DFT results

We ran Boltzmann equation in the hybrid HSE06 on CaTiTa3V2Co2Ru4Sb7 [#160] (temperature: 300, grain: 100) and found that its direction-averaged lattice thermal conductivity κ_lat at 300 K from the HSE06 phonon BTE is 7.27 W m⁻¹ K⁻¹, its lattice thermal conductivity along the least conductive direction at 300 K (BTE, HSE06) is 2.81 W m⁻¹ K⁻¹, its κL anisotropy (max/min) at 300 K from the HSE06 phonon BTE is 3.39, its HSE06-BTE average phonon linewidth normalized by frequency at 300 K is 0.59 %, its coherence fraction κC/κL at 300 K (HSE06, BTE) is 2.55 % and its average lattice thermal conductivity at 300 K for a grain size of 100 nm (BTE, HSE06) is 4.61 W m⁻¹ K⁻¹.

As measured, GeO2 (P42/mnm) has a thermal conductivity of 52.9 W/(m K) (film, 1100 nm, along c, 300 K, time-domain thermoreflectance). When rutile GeO2 [P42/mnm] (temperature: 300) is calculated with Boltzmann equation in the hybrid HSE06, the direction-averaged lattice thermal conductivity κ_lat at 300 K from the HSE06 phonon BTE is 46.40 W m⁻¹ K⁻¹, the lattice thermal conductivity along the least conductive direction at 300 K (BTE, HSE06) is 38.25 W m⁻¹ K⁻¹, the κL anisotropy (max/min) at 300 K from the HSE06 phonon BTE is 1.64, the HSE06-BTE average phonon linewidth normalized by frequency at 300 K is 0.90 % and the coherence fraction κC/κL at 300 K (HSE06, BTE) is 1.00 %.

We ran Boltzmann equation in the hybrid HSE06 on Si3As4 [C2/m] (temperature: 300) and found that its direction-averaged lattice thermal conductivity κ_lat at 300 K from the HSE06 phonon BTE is 19.47 W m⁻¹ K⁻¹, its HSE06 lattice thermal conductivity along the least conductive direction at 300 K is 4.43 W m⁻¹ K⁻¹, its HSE06 anisotropy ratio (max/min) of the lattice thermal conductivity at 300 K is 9.5, its average frequency-normalised phonon broadening at 300 K at the HSE06 level is 0.5 % and its coherence fraction κC/κL at 300 K (HSE06, BTE) is 0.27 %.